First-principles data

We ran r²SCAN+rVV10 on In4Se3S (Pmn2_1) (remark: has imaginary modes; without LO-TO splitting) and found that its top zone-centre optical mode is 313 cm-1.

When Hg4TeSe2S (I-42m) is calculated with r²SCAN+rVV10 (remark: has imaginary modes; without LO-TO splitting), the top zone-centre optical mode is 244 cm-1.

We ran r2SCAN on Mg2Cd2Se2TeS (P1) (remark: without LO-TO splitting) and found that its top zone-centre optical mode is 322 cm-1.

We ran r²SCAN+rVV10 on δ-rubidium lead iodide (remark: without LO-TO splitting) and found that its top zone-centre optical mode is 123 cm-1.

When hexagonal WC (P-6m2) (+1.5% biaxial strain in the (11-20) plane) is calculated with PET-MAD-S 1.6 (machine-learned potential) (remark: without LO-TO splitting), the top zone-centre optical mode is 569 cm-1.

When InBN2 (P-4m2) ((110)-plane biaxial strain: -0.75%) is calculated with r2SCAN (remark: without LO-TO splitting), the top zone-centre optical mode is 898 cm-1.

When Cd5Zn (P-6m2) is calculated with PBEsol (remark: without LO-TO splitting), the top zone-centre optical mode is 145 cm-1.

We ran r2SCAN on CsAlBiH (P3m1) (remark: without LO-TO splitting) and found that its top zone-centre optical mode is 1641 cm-1.

When Co2HfGa (P4/mmm) is calculated with MACE-MPA-0 (machine-learned potential) (remark: without LO-TO splitting), the top zone-centre optical mode is 188 cm-1.

We ran r2SCAN on CdBeSe2 (Pna21) (remark: without LO-TO splitting) and found that its top zone-centre optical mode is 500 cm-1.

When YSc4N5 (C2/m) is calculated with MACE-MPA-0 (machine-learned potential) (remark: without LO-TO splitting), the top zone-centre optical mode is 613 cm-1.

We ran HSE06 on cubic titanium dioxide (Fm-3m) (remark: without LO-TO splitting) and found that its top zone-centre optical mode is 608 cm-1. Experiment gives TiO2 (rutile, P42/mnm) a highest zone-centre phonon of 826 cm⁻¹ (B2g, highest Raman-active mode).

When BaPdAs2 (Cmcm) is calculated with r2SCAN (remark: without LO-TO splitting), the top zone-centre optical mode is 188 cm-1.

When AuBi2Te (R-3m) is calculated with PBEsol (remark: doubtful: it relaxed to a cell whose proportions differ from the given one's by over 8%; without LO-TO splitting), the top zone-centre optical mode is 108 cm-1.

We ran r²SCAN+rVV10 on Hg3Te2Cl2 (I213) (remark: without LO-TO splitting) and found that its top zone-centre optical mode is 185 cm-1.

When Ga3NPAs (Imm2) (using the Al3NPAs cell parameters) is calculated with PBEsol (remark: without LO-TO splitting), the top zone-centre optical mode is 460 cm-1.

When Tl3TaSe4 (I-43m) (on the lattice of Tl3TaS4) is calculated with r2SCAN (remark: without LO-TO splitting), the top zone-centre optical mode is 279 cm-1.

We ran r2SCAN on Rb2Ba2BiSb (P-4m2) (using the K2Ba2BiSb cell parameters) (remark: without LO-TO splitting) and found that its top zone-centre optical mode is 117 cm-1.

We ran PBEsol on iron chromium sulfide (C2/m) (at 3 gigapascals) (remark: without LO-TO splitting) and found that its top zone-centre optical mode is 459 cm-1. Experiment gives FeCr2S4 (cubic spinel, Fd-3m) at ambient pressure a highest zone-centre phonon of 380 cm⁻¹ (single crystal, FIR reflectivity).

We ran rVV10 on vanadium ditelluride (P-6m2) (remark: without LO-TO splitting) and found that its top zone-centre optical mode is 273 cm-1.

We ran r2SCAN on Ag2Cu2TeO6 (C2/m) (remark: without LO-TO splitting) and found that its top zone-centre optical mode is 645 cm-1.

When NiCu3Ag2 (P-3m1) is calculated with r2SCAN (remark: without LO-TO splitting), the top zone-centre optical mode is 269 cm-1.

When AsNO (P3_2) (using the PNO cell parameters) is calculated with PBEsol (remark: without LO-TO splitting), the top zone-centre optical mode is 1000 cm-1.

When RbBeAs (P6_3/mmc) is calculated with PBEsol (remark: without LO-TO splitting), the top zone-centre optical mode is 531 cm-1.

We ran PET-OMat-S (machine-learned potential) on NaTlIn2Cl4 (P2/m) (remark: without LO-TO splitting) and found that its top zone-centre optical mode is 164 cm-1.

When TaNb2P3 (Imm2) is calculated with PBEsol (remark: without LO-TO splitting), the top zone-centre optical mode is 399 cm-1.

When K2ThCu2S4 (C2/m) (at 3 GPa) is calculated with PET-OMat-S+D3(BJ) (machine-learned potential) (remark: without LO-TO splitting), the top zone-centre optical mode is 327 cm-1.

We ran r2SCAN on Ag2InGaSe4 (I-4) (remark: without LO-TO splitting) and found that its top zone-centre optical mode is 235 cm-1.

When InB4N5 (I-4m2) is calculated with SG4 (remark: without LO-TO splitting), the top zone-centre optical mode is 1133 cm-1.

When MnPtCu2 (I4/mmm) (+4.5% [110] uniaxial strain) is calculated with PET-OMat-S (machine-learned potential) (remark: without LO-TO splitting), the top zone-centre optical mode is 227 cm-1.

We ran PBEsol on Ba2ScNaO4 (P4/mmm) (remark: without LO-TO splitting) and found that its top zone-centre optical mode is 544 cm-1.

When PbCd2SSe2 (P3m1) is calculated with LDA (remark: without LO-TO splitting), the top zone-centre optical mode is 217 cm-1.